[PET-OMAD-S (machine-learned potential)] Sn₄SbAs₃ (space group Pm-3m): bulk modulus = 65 GPa
[r2SCAN+rVV10] Cs2NaAcI6 (space group P21/c): volume = 45.7 Å³ per atom
[DFT-r2SCAN] La2NH (space group R-3m): net moment = 0.00 μB per atom
[r2SCAN with independent particles and optB86b-vdW's gap, where absorption reaches 1 per μm] GeAs₂ (space group Pmc2₁) (remark: by direct transitions alone, 0.24 eV above the indirect gap): photon energy at which absorption reaches 1 per μm = 1.09 eV
[DFT-r2SCAN] BiPbO₂Br (space group P3m1): calculated least direct gap = 2.92 eV [measured: BiPbO2Br (alloy, I4/mmm): band gap = 2.64 eV (optical absorption)]
[DFT-r2SCAN] Tl2SnTeO6 (space group P-31c): density = 6.80 g/cm³, cohesive energy = 3.96 eV/atom
[DFT-PBE] AlGaP₂ (space group P-4m2), +3.6% biaxial strain in the (110) plane: hole mass (harmonic mean over directions) = 0.257 m_e
[DFT-r2SCAN] LuHO (space group P4/nmm), species: H2O: energy given off on taking up H2O = 2.03 eV per molecule, mass that the first step takes up as H2O = 4.7 %
[r2SCAN+rVV10] SrAuP (space group Pnma): density = 6.88 g/cm³, energy above competing phases = 118 meV/atom, cohesive energy = 4.03 eV/atom
[r2SCAN+rVV10] OsRb₂O₂Cl₄ (space group I4/mmm): net moment = 0.00 μB per atom
[DFT-PBEsol] AlGaInLuO₆ (space group Cm), +2.4% uniaxial strain along [010]: calculated smallest direct gap = 1.952 eV
[PET-OMat] Tl₅TmNa₂ (space group P4/mmm): rise of pressure for each kelvin at fixed volume and 300 K by a learned potential = 2.65 MPa/K